Calculated properties

Compound; Symmetry; System; expt.; Theory; Remark; Result
cubic K2CsSb; -; -; band gap = 1.0 eV; r²SCAN+rVV10; -; calculated least direct gap 1.71 eV
BiKP2O7; #1; -; -; r²SCAN; -; electronic permittivity by r2SCAN 2.90
zinc-blende ZnS; F-43m; +1.6% biaxial strain in the (001) plane, other dimensions held; -; GGA-PBEsol; -; "mean distance to the nearest neighbour 2.342 Å; shortest distance from S to its first shell of neighbours 2.342 Å; longest distance from S to its first shell of neighbours 2.342 Å"
Bi3O3ClF2; #129; -; -; GGA-PBE; -; "density 8.04 g/cm³; energy above competing phases 12 meV/atom; cohesive energy 3.91 eV/atom"
CoSbSe2S; #62; -; -; r²SCAN+rVV10; -; volume 20.6 Å³/atom
LaBaLiCl6; #143; -; -; r²SCAN; -; electronic permittivity by r2SCAN 3.36
BiPbO2Cl; #107; -; BiPbO2Cl (alloy, I4/mmm): band gap = 2.4 eV (absorption edge in diffuse reflectance at ambient pressure); r²SCAN with spin-orbit coupling; -; band gap with spin-orbit coupling in r2SCAN 2.11 eV
WSe2; #160; lattice fixed to that of WS2; -; rev-vdW-DF2; -; "mean distance to the nearest neighbour 2.508 Å; mean distance from the Se site to its 3 nearest neighbours 2.509 Å"
BaSrO2; P4mm; -; -; r²SCAN; -; "density 5.51 g/cm³; energy above competing phases 35 meV/atom; cohesive energy 5.21 eV/atom"
AlRhB2O6; #148; -; -; G0W0@r²SCAN; -; "least direct gap by G0W0 from r2SCAN 4.64 eV; excess of the least direct gap over the band gap by G0W0 from r2SCAN 0.12 eV"
Cu2TaTi; #225; -; -; PET-MAD-S 1.6 (machine-learned potential); -; lowest optical phonon at the zone centre (negative if imaginary) 81.90 cm⁻¹
ScTl3Cl6; #225; -; -; r²SCAN; -; energy of formation -1.64 eV/atom
Cu2BaSe2; #139; lattice fixed to that of BaCu2S2; -; r²SCAN; -; "mean distance to the nearest neighbour 2.592 Å; mean distance from the Se site to its 4 nearest neighbours 2.432 Å"
Pd2MgDy; #225; -; -; r²SCAN; -; volume 18.8 Å³/atom
GaN; -; (0001) in-plane biaxial strain of -0.75%; -; GFN1-xTB (tight binding); -; "energy relative to the unstrained cell 0.987 meV/atom; mean in-plane stress, positive in tension -1.646 GPa"
1T-Lu2CCl2; #164; -; -; r²SCAN+D4; -; net moment 0.00 μB/atom
LiAg3Cl4; C2/m; (100) surface, 6.4 Å film; -; GGA-PBE; -; calculated smallest direct gap 2.030 eV
AlAuO2; #156; -; -; GGA-PBE; doubtful: it includes the strain energy of another functional's geometry; energy of formation -1.30 eV/atom
ordered GeS0.5Te0.5; #160; (0001) in-plane biaxial strain of +1.5%; -; PBE+rVV10L; -; hole mass (harmonic mean over directions) 0.161 m_e
LaRh2Al; R-3m; -; -; r²SCAN; -; net moment 0.00 μB/atom
AlB2-type LuB2; P6/mmm; -; -; r²SCAN; -; "lowest optical phonon at the zone centre (negative if imaginary) 356.5 cm⁻¹; resistivity from phonons at 300 K (in the basal plane) 10.14 μΩ cm; resistivity from phonons at 300 K (along c) 10.41 μΩ cm; electron-phonon coupling constant λ 0.371; electrons' mean free path at 300 K 11.95 nm"
Ga4TeSe3; P3m1; neutral H interstitial, 32-atom cell; -; PBE+D4; doubtful; calculated widest gap near the Fermi level 0.333 eV
SiO2; #115; -; "SiO2 (hexagonal quartz-like): density = 2.65 g/cm³; SiO2 (α-quartz, P3121): cohesive energy = 6.3861 eV per atom (0 K)"; GGA-PBE; -; "density 1.59 g/cm³; cohesive energy 6.36 eV/atom"
CaMgPO4F; #15; -; -; HSE; -; calculated band gap 7.72 eV